Computed values

At the r2SCANh level, tetragonal perovskite SnSrO3 shows an average volume per atom of 13.1 Å³ per atom. Measurements on SnSrO3 (Pnma) find a volume of 13.13 Å³/atom (diffraction). At the r²SCAN level, AlInCa2O5 in Cmc21 (remark: signs depend on the cell's orientation) shows a 33 component of the linear electro-optic tensor r of 1.77 pm/V, a 13 component of the linear electro-optic tensor r of 0.62 pm/V, a 23 component of the linear electro-optic tensor r of -0.05 pm/V, a 42 component of the linear electro-optic tensor r of -0.04 pm/V and a 51 component of the linear electro-optic tensor r of 0.00 pm/V. At the GGA-PBEsol level, GaAg2CaS4 in I-42m shows a computed bandgap energy of 0.00 eV. According to r²SCAN, GaBaH5 in P21 has a convex hull distance ΔE_hull of 0.0 meV/atom, an E_coh of 2.70 eV atom⁻¹ and a crystallographic density Dx of 3.59 g/cc.